DFT (PBEsol) gives stannite Cu2GeSe4Zn [I-42m, no. 121] a lowest optical-branch frequency at the BZ center (negative for an imaginary mode) of 60.91 cm⁻¹, an αV/3 (300 K) of 7.864 10⁻⁶/K, a Grüneisen coefficient at a temperature of 300 K of 0.899, a constant-pressure heat capacity at 300 K of 190.40 J/(mol K) and an absolute entropy at 298.15 K of 293.84 J/(mol K).
DFT (PBEsol) gives fcc La [Fm-3m, no. 225] a Grüneisen coefficient at a temperature of 300 K of 0.093, a constant-pressure heat capacity at 300 K of 25.97 J/(mol K) and an absolute entropy at 298.15 K of 59.19 J/(mol K). Measurements on La (P63/mmc) find a Grüneisen parameter of 1 (approximate), a heat capacity of 26 J/(mol K) (273 to 373 K, mean over the range) and a standard entropy of 56.9 J/(mol K) (298.15 K, evaluated compilation).
DFT (PBEsol) gives CdS [Cmc2_1, no. 36] an αV/3 (300 K) of 2.970 10⁻⁶/K, a Grüneisen coefficient at a temperature of 300 K of 0.354, a constant-pressure heat capacity at 300 K of 46.32 J/(mol K) and an absolute entropy at 298.15 K of 73.02 J/(mol K). Experiment gives CdS (wurtzite, P63mc) a linear thermal expansion coefficient of 4 10⁻⁶/K, a Grüneisen parameter of -0.8 (low-temperature limit, from thermal expansion), a heat capacity of 47.3 J/(mol K) (300 K) and a standard entropy of 71 J/(mol K) (298 K).
PET-OMAD-S (machine-learned potential) predicts that AlGa2P3 [I-4m2, no. 119] has a lowest optical-branch frequency at the BZ center (negative for an imaginary mode) of 91.11 cm⁻¹, an αV/3 (300 K) of 4.116 10⁻⁶/K, a Grüneisen coefficient at a temperature of 300 K of 0.557, a constant-pressure heat capacity at 300 K of 129.54 J/(mol K) and an absolute entropy at 298.15 K of 151.74 J/(mol K).
r2SCAN, harmonic gives BeGeLi [P4/nmm, no. 129] (element: Ge) a band-edge frequency ratio f_upper/f_lower of the first phononic bandgap calculated with r2SCAN (1 if no gap exists) of 1.38, a zero-point vibrational energy (ZPVE) from the r2SCAN meta-GGA of 50.3 meV atom⁻¹, a vibrational entropy S_vib at 298 K (r2SCAN) of 72.0 J/(mol K), an average vibrational frequency of Ge (r2SCAN) of 140 cm⁻¹, a ⟨F⟩_Ge (r²SCAN) of 114 N/m and a 1D u_rms(Ge) at 0 K (r2SCAN) of 0.0466 Å.
a learned potential, harmonic, on a structure that the potential relaxed and DFT didn't gives Ge4La2Nb3 [Pnma, no. 62] (element: Ge) an upper-to-lower edge frequency ratio of the lowest phonon band gap (machine-learning potential, 1 if no gap) of 1.06, a zero-point vibrational energy (ZPVE) from a machine-learning interatomic potential of 31.0 meV atom⁻¹, a S_vib (298 K, MLIP) of 291.6 J/(mol K), a MLIP-predicted mean germanium phonon frequency of 179 cm⁻¹ and a MLIP-predicted per-axis RMS thermal displacement of Ge atoms at 298 K of 0.070 Å.
PBEsol, harmonic gives HfN6P2Si [C2/c, no. 15] a ratio of upper to lower edge frequency of the lowest phonon band gap (PBEsol, 1 if no gap) of 1.13, a phonon zero-point energy (ZPE) with the PBEsol functional of 104.3 meV atom⁻¹ and a harmonic lattice entropy at 298 K from PBEsol phonons of 111 J/(mol K).
a learned potential, quasi-harmonic to first order, at constant pressure, on a structure that the potential relaxed and DFT didn't gives In3Ni2 [P-3m1, no. 164] a constant-pressure heat capacity at 300 K from a machine-learning potential of 122.5 J/(mol K).
PET-OMat, quasi-harmonic to first order, at constant pressure (on a structure that the potential relaxed and DFT didn't) gives Li4Ni3Zn3 [R3m] a constant-pressure heat capacity at 300 K from a machine-learning potential of 229 J/(mol K).
PET-OMAD-S (machine-learned potential) gives fluorite-type H2Lu a lowest optical-branch frequency at the BZ center (negative for an imaginary mode) of 995.4 cm⁻¹, an αV/3 (300 K) of 0.204 10⁻⁶/K, a Grüneisen coefficient at a temperature of 300 K of 0.040, a constant-pressure heat capacity at 300 K of 30.81 J/(mol K) and an absolute entropy at 298.15 K of 40.05 J/(mol K).
PET-OMat, quasi-harmonic to first order, at constant pressure (on a structure that the potential relaxed and DFT didn't) predicts that Cs2KVF6 [Fm-3m] has a constant-pressure heat capacity at 300 K from a machine-learning potential of 235 J/(mol K).
PET-OMAD-S (machine-learned potential) gives cubic F2Pb (at 20 GPa) a lowest optical-branch frequency at the BZ center (negative for an imaginary mode) of 212.3 cm⁻¹, an αV/3 (300 K) of 6.037 10⁻⁶/K, a Grüneisen coefficient at a temperature of 300 K of 1.152, a constant-pressure heat capacity at 300 K of 67.92 J/(mol K) and an absolute entropy at 298.15 K of 91.26 J/(mol K). When F2Pb (beta, Fm-3m) at ambient pressure is measured, the standard entropy is 114.43 J/(mol K). When F2Pb (cubic, Fm-3m) at ambient pressure is measured, the linear thermal expansion coefficient is 29 10⁻⁶/K (single crystal). When F2Pb (fluorite, Fm-3m) at ambient pressure is measured, the Grüneisen parameter is 0.8 (low-temperature limit) and the heat capacity is 74.28 J/(mol K) (300 K).
PET-OMAD-S (machine-learned potential) gives MoNTa [P4/nmm, no. 129] a lowest optical-branch frequency at the BZ center (negative for an imaginary mode) of 119.2 cm⁻¹, an αV/3 (300 K) of 4.395 10⁻⁶/K, a Grüneisen coefficient at a temperature of 300 K of 1.451, a constant-pressure heat capacity at 300 K of 61.44 J/(mol K) and an absolute entropy at 298.15 K of 66.42 J/(mol K).
r2SCAN, harmonic gives GeRhTa [Pnma, no. 62] (element: Ge) a band-edge frequency ratio f_upper/f_lower of the first phononic bandgap calculated with r2SCAN (1 if no gap exists) of 1.08, a zero-point vibrational energy (ZPVE) from the r2SCAN meta-GGA of 32.4 meV atom⁻¹, a vibrational entropy S_vib at 298 K (r2SCAN) of 97.8 J/(mol K), an average vibrational frequency of Ge (r2SCAN) of 227 cm⁻¹, a ⟨F⟩_Ge (r²SCAN) of 241 N/m and a 1D u_rms(Ge) at 0 K (r2SCAN) of 0.035 Å.
PBEsol, quasi-harmonic to first order, at constant pressure gives RbHgAs [P63/mmc] a constant-pressure heat capacity at 300 K calculated with PBEsol of 75.6 J/(mol K).
PBEsol, harmonic, at constant volume gives LuIr2BeSi [I4mm] (element: Ir) a harmonic lattice specific heat at 298 K computed with the PBEsol functional of 107.0 J/(mol K).
r2SCAN+U, quasi-harmonic to first order, at constant pressure gives MnB2O4 [I-4] a heat capacity at constant pressure at 300 K (r2SCAN+U) of 98.0 J/(mol K).
PET-OMAD-S (machine-learned potential) predicts that C2NbZr [P4/mmm, no. 123] has an αV/3 (300 K) of 6.550 10⁻⁶/K, a Grüneisen coefficient at a temperature of 300 K of 1.854, a constant-pressure heat capacity at 300 K of 75.52 J/(mol K) and an absolute entropy at 298.15 K of 68.92 J/(mol K).
PBEsol, harmonic, at constant volume gives Fe2N5Tb3 [Immm, no. 71] a harmonic lattice specific heat at 298 K computed with the PBEsol functional of 196 J/(mol K).
r2SCAN, harmonic, at constant volume predicts that TmRh3B2 [P6/mmm] has a molar heat capacity at constant volume at 298 K (harmonic, r²SCAN) of 129.6 J/(mol K).
a learned potential, quasi-harmonic to first order, at constant pressure, on a structure that the potential relaxed and DFT didn't gives NaLa3O4 [Pm-3m] a constant-pressure heat capacity at 300 K from a machine-learning potential of 179.2 J/(mol K).
DFT (PBEsol) predicts that AsRb3 [P6_3/mmc, no. 194] has a lowest optical-branch frequency at the BZ center (negative for an imaginary mode) of 36.28 cm⁻¹, an αV/3 (300 K) of 38.52 10⁻⁶/K, a Grüneisen coefficient at a temperature of 300 K of 1.416, a constant-pressure heat capacity at 300 K of 104.00 J/(mol K) and an absolute entropy at 298.15 K of 231.24 J/(mol K).
DFT (PBEsol) predicts that ordered Cd0.25Hg0.75S [P-43m, no. 215] has an αV/3 (300 K) of 2.954 10⁻⁶/K, a Grüneisen coefficient at a temperature of 300 K of 0.350, a constant-pressure heat capacity at 300 K of 46.82 J/(mol K) and an absolute entropy at 298.15 K of 83.68 J/(mol K).
PET-OMAD, anharmonic (SCPH), at 300 K (on a structure that the potential relaxed and DFT didn't) predicts that KNaO4Rb2 [P-6m2, no. 187] (temperature: 300) has a SCPH atomic volume at 300 K using a machine learning interatomic potential of 18.73 Å^3/atom and a MLP-based SCPH phonon entropy Sph at 300 K of 264.0 J/(mol K).
DFT (PBEsol) gives chalcopyrite GaLiTe2 [I-42d, no. 122] an αV/3 (300 K) of 9.252 10⁻⁶/K, a Grüneisen coefficient at a temperature of 300 K of 0.620, a constant-pressure heat capacity at 300 K of 93.48 J/(mol K) and an absolute entropy at 298.15 K of 154.04 J/(mol K). In experiments on it, the linear thermal expansion coefficient is 9.8 10⁻⁶/K (chalcopyrite, 303 to 563 K, variable-temperature powder XRD).
PBEsol, harmonic predicts that Cs3AgO [P63/mmc] (element: Ag) has a ratio of upper to lower edge frequency of the lowest phonon band gap (PBEsol, 1 if no gap) of 1.4, a phonon zero-point energy (ZPE) with the PBEsol functional of 15.6 meV atom⁻¹, a harmonic lattice entropy at 298 K from PBEsol phonons of 281.0 J/(mol K), a harmonic lattice specific heat at 298 K computed with the PBEsol functional of 122.0 J/(mol K) and an Ag-projected mean phonon frequency from PBEsol of 33 cm⁻¹.
a learned potential, harmonic, at constant volume, on a structure that the potential relaxed and DFT didn't gives CaGe3Mg4 [P4/mmm, no. 123] (element: Ca) a harmonic phonon heat capacity at 298 K calculated with a machine-learned potential of 185.6 J/(mol K).
PET-OMAD-S (machine-learned potential) predicts that WC-type MoP has a lowest optical-branch frequency at the BZ center (negative for an imaginary mode) of 394.6 cm⁻¹, an αV/3 (300 K) of 6.391 10⁻⁶/K, an α⊥c(300 K) of 8.659 10⁻⁶/K, a CTE ∥ c at 300 K of 1.854 10⁻⁶/K, a Grüneisen coefficient at a temperature of 300 K of 1.622 and a constant-pressure heat capacity at 300 K of 42.66 J/(mol K).
DFT-LDA gives delafossite CuO2Sc [R-3m, no. 166] a lowest optical-branch frequency at the BZ center (negative for an imaginary mode) of 135.3 cm⁻¹, an αV/3 (300 K) of 1.624 10⁻⁶/K, an α⊥c(300 K) of 4.698 10⁻⁶/K, a CTE ∥ c at 300 K of -4.522 10⁻⁶/K, a Grüneisen coefficient at a temperature of 300 K of 0.282 and a constant-pressure heat capacity at 300 K of 77.44 J/(mol K).
PET-OMAD-S (machine-learned potential) predicts that α-Ti [P6_3/mmc, no. 194] has a lowest optical-branch frequency at the BZ center (negative for an imaginary mode) of 135.9 cm⁻¹, an αV/3 (300 K) of 3.926 10⁻⁶/K, a Grüneisen coefficient at a temperature of 300 K of 0.553, a constant-pressure heat capacity at 300 K of 23.33 J/(mol K) and an absolute entropy at 298.15 K of 30.18 J/(mol K). Experiment gives it a linear thermal expansion coefficient of 8.4 10⁻⁶/K (hcp, 293 to 313 K), a Grüneisen parameter of 1.18 (at normal volume (V/V0 = 1)), a heat capacity of 25 J/(mol K) (298.15 K, evaluated compilation) and a standard entropy of 30.6 J/(mol K) (298 K).
PBEsol, harmonic, at constant volume predicts that Rh2BeH2 [I4/mmm] (element: H) has a harmonic lattice specific heat at 298 K computed with the PBEsol functional of 91.0 J/(mol K).
PET-OMAD-S (machine-learned potential) predicts that Si2Sn [P3m1, no. 156] has an absolute entropy at 298.15 K of 85.74 J/(mol K).